DFT results

compound  symmetry  system  method  remark  result  lab value
NaSnC$_3$  No. 164  -  r²SCAN+rVV10  -  D$_{calc}$ 3.51 g/cm^3; cohesive energy (E$_{coh}$) 5.61 eV atom⁻¹; N(E$_F$) 0.139 per eV per atom  -
SrCO$_3$  No. 92  -  r²SCAN  -  D$_{calc}$ 3.80 g/cm^3; energy relative to competing phases 62 meV/atom; cohesive energy (E$_{coh}$) 5.99 eV atom⁻¹  SrCO3 (Pnma): density 3.7 g/cm³ (288 to 298 K)
RaHfF$_6$  No. 156  -  PBE0  -  calculated E$_{gap}$ 9.91 eV  -
YHfTaO$_6$  No. 149  -  GGA-PBE  -  D$_{calc}$ 7.47 g/cm^3; cohesive energy (E$_{coh}$) 7.43 eV atom⁻¹  -
TiNiSi  No. 216  under uniaxial strain of +2.4% in the [001] direction  GGA-PBEsol  without LO-TO splitting  highest optical phonon frequency at Γ 349 cm⁻¹  -
MgAl$_2$O$_4$ spinel  -  -  r²SCAN  without LO-TO splitting  highest optical phonon frequency at Γ 769 cm⁻¹  highest zone-centre phonon 768 cm⁻¹ (cubic spinel, single crystal, confocal Raman)
cubic YbF$_2$  -  non-spin-polarized  PBE0  -  calculated lowest direct bandgap 2.73 eV; D$_{calc}$ 7.91 g/cm^3  YbF2 (cubic, Fm-3m): density 7.985 g/cm³
Ga$_4$Al$_2$O$_9$  No. 165  -  r²SCAN  -  electron DOS mass 0.31 m0; electron effective mass in the lightest direction 0.32 m0; electron effective mass in the heaviest direction 0.32 m0; CB to CB+1 separation ΔE at the CBM k-point 1.41 eV; m*$_{DOS}$,h 7.62 m0; minimum eigenvalue of the hole effective-mass tensor 2.14 m0  -
Zr(BH$_4$)$_4$  No. 215  -  r²SCAN+rVV10  -  D$_{calc}$ 1.30 g/cm^3; energy relative to competing phases -19 meV/atom; cohesive energy (E$_{coh}$) 3.46 eV atom⁻¹  density 1.13 g/cm³
ordered SnS$_{1.8}$Se$_{0.2}$  No. 8  2D sheet, 1-layer slab  PBE+D3(BJ)  -  cleaving energy 0.33 J/m2  -
VNb2CN2  P-6m2  -  GGA-PBEsol  -  lowest q = 0 optical phonon frequency ν$_{opt}$ (minus sign if imaginary) 164.2 cm⁻¹; 300 K lattice-scattering resistivity in the basal plane 11.79 μΩ cm; 300 K lattice-scattering resistivity along c 72.69 μΩ cm; electron-phonon interaction constant lambda 0.223; electron MFP at 300 K 9.296 nm  -
HfWN$_2$  No. 156  -  HSE03  -  calculated E$_{gap}$ 0.00 eV  -
Ti$_2$Os$_4$GeAs  No. 123  -  r²SCAN  -  D$_{calc}$ 14.55 g/cm^3; cohesive energy (E$_{coh}$) 6.32 eV atom⁻¹; N(E$_F$) 0.60 per eV per atom  -
LiLaI$_2$  No. 166  -  r²SCAN+rVV10  -  total magnetic moment per atom 0.00 μB per atom  -
MoTiN$_2$  No. 187  -  r²SCAN  -  D(E) averaged from about 0.2 eV below to about 0.2 eV above E$_F$ 0.552 states/eV per atom; ⟨v$_F$⟩ 2.475 10⁵ m/s; Drude ħω_p (rms average over x, y and z) 3.426 eV; in-plane Drude plasma frequency 3.664 eV; Drude plasma energy ħω_p along the c axis 2.892 eV; orientation-averaged ρλ product 11.60 10⁻¹⁶ Ω m²  -
TlP$_4$F  No. 11  -  HSE  -  calculated E$_{gap}$ 0.99 eV  -